Calculated properties

Within DFT (PBE), double perovskite Ba$_2$YbTaO$_6$ is found to have a maximum atomic magnetic moment μ$_{max}$ of 0.81 μB, a saturation magnetization of 0.08 T, a magnitude of the spin polarisation of the Fermi-level density of states of 100 % and an energy gain of the FM state over the most stable alternative spin configuration of 149 meV per magnetic atom. Within r2SCAN meta-GGA, LiTiVO$_4$ (Imma, no. 74) is found to have a maximum atomic magnetic moment μ$_{max}$ of 1.40 μB and a saturation magnetization of 0.00 T. Within r2SCAN meta-GGA, Mn2FeTaO6 (R3) is found to have a maximum atomic magnetic moment μ$_{max}$ of 4.06 μB, a saturation magnetization of 0.53 T and an energy gain of the FM state over the most stable alternative spin configuration of -177 meV per magnetic atom. Within r2SCAN+U, CrBr3 (Pm-3m) is found to have a maximum atomic magnetic moment μ$_{max}$ of 3.09 μB, a saturation magnetization of 0.00 T, a magnitude of the spin polarisation of the Fermi-level density of states of 0.0 % and an energy gain of the FM state over the most stable alternative spin configuration of -20.6 meV per magnetic atom. Experimentally, CrBr3 (BiI3 type, R-3) has a saturation magnetisation of 0.339 T. Experimentally, CrBr3 (R-3) has an ordered moment of 2.74 μB (for Cr, extrapolated to 0 K, by neutron diffraction, on a powder). Within BEEF-vdW, CeNiGa$_2$ (Cmmm, no. 65) (remark: the magnetic order is undecided) is found to have a maximum atomic magnetic moment μ$_{max}$ of 0.82 μB, a saturation magnetization of 0.13 T, a magnitude of the spin polarisation of the Fermi-level density of states of 56 % and an energy gain of the FM state over the most stable alternative spin configuration of -4 meV per magnetic atom. Within r2SCAN meta-GGA, NaSrCo$_2$F$_7$ (Imma, no. 74) is found to have a maximum atomic magnetic moment μ$_{max}$ of 2.61 μB, a saturation magnetization of 0.00 T and an energy gain of the FM state over the most stable alternative spin configuration of -40 meV per magnetic atom. CsTiBr3 (Cmcm) was studied in r2SCAN+rVV10, where its maximum atomic magnetic moment μ$_{max}$ equals 1.45 μB, its saturation magnetization equals 0.00 T and its energy gain of the FM state over the most stable alternative spin configuration equals -113 meV per magnetic atom. Within r2SCAN+U, Fe$_4$Cr$_2$O$_9$ (Cm, no. 8) is found to have a maximum atomic magnetic moment μ$_{max}$ of 3.89 μB, a saturation magnetization of 0.00 T and an energy gain of the FM state over the most stable alternative spin configuration of -153.7 meV per magnetic atom.